Simulation summary

Calculations on hcp Zn (space group P6₃/mmc) (+4.5% (112̄0) biaxial strain) with PBEsol yield a V/N of 15.3 Å³ per atom. In the lab, unstrained Zn (P63/mmc) shows a volume of 15.21 Å³/atom (diffraction).
Calculations on MgCAs₂ (space group I4̄2d) with HSE06 yield a V/N of 17.3 Å³ per atom.
With PBEsol, we obtain for NaRh₆Ge₄ (space group P6̄m2) a V/N of 15.1 Å³ per atom.
Calculations on Li6Cu5CoO12 (space group C2/m) with r²SCAN yield a V/N of 9.3 Å³ per atom.
With r2SCAN+rVV10, we obtain for NaGaSn₂ (space group C222₁) a V/N of 26.5 Å³ per atom.
Calculations on ordered Si₀.₅Sn₀.₅ (space group P6̄m2) (-2.4% (0001) biaxial strain) with PBEsol yield a V/N of 25.9 Å³ per atom.
Calculations on CaCoO₂ (space group R3̄m) with r2SCAN+U yield a V/N of 11.5 Å³ per atom.
Calculations on ordered Cs₀.₆Rb₀.₄SCN (space group P1) with r²SCAN yield a V/N of 26.3 Å³ per atom.
Calculations on BeAl₂Se₄ (space group Fd3̄m) with r2SCAN+rVV10 yield a V/N of 19.4 Å³ per atom.
With r2SCAN+rVV10, we obtain for CaSiBr (space group P3̄m1) a V/N of 25.9 Å³ per atom.
Calculations on Mg3Zr5Ni2Cd2 (space group F-43m) with r²SCAN yield a V/N of 20.4 Å³ per atom.
Calculations on MgF₂ (space group I4/mmm) with HSE06 yield a V/N of 18.9 Å³ per atom. Experiment gives MgF2 (P42/mnm) a volume of 10.87 Å³/atom (diffraction).
With r²SCAN, we obtain for NdCo₂Ge₂ (space group I4/mmm) a V/N of 16.6 Å³ per atom.
With r2SCAN+D4, we obtain for BiGa₂Te₂ (space group P3̄m1) a V/N of 32.5 Å³ per atom.
With r2SCAN+rVV10, we obtain for RbMgAs (space group P4/nmm) a V/N of 28.1 Å³ per atom.
With r²SCAN, we obtain for Y3InN (space group Pm-3m) a V/N of 22.3 Å³ per atom.